First-principles data

palladium diselenide (C2/c), T/K = 300
functional: DFT (r2SCAN)
cubic forces at classical thermal displacements percent of harmonic: 17
four phonon percent of heat carrying phonons scattering: 8
tunnelling percent of conductivity: 1

Mg2Ni9O13 (Cm)
functional: DFT (r2SCAN)
density: 5.97 g/cm³
energy above competing phases: 74 meV/atom
cohesive energy: 4.81 eV/atom
states at Fermi level: 0.17 per eV per atom

LaGeSbO6 (P312)
functional: an estimate of Ce³⁺'s light (r²SCAN+U ΔSCF and a learned potential's force constants, scaled to measurement)
estimated energy of Ce³⁺'s 5d-4f emission: 3.53 eV

KPrSiS4 (P21)
functional: r²SCAN+rVV10 and r²SCAN
strongest Raman line: 406 cm-1
strongest Raman line percent of area: 28
strongest Raman line efficiency: 300 ×10⁻⁹ per cm per sr
total Raman efficiency: 1000 ×10⁻⁹ per cm per sr
mean electronic permittivity: 4.41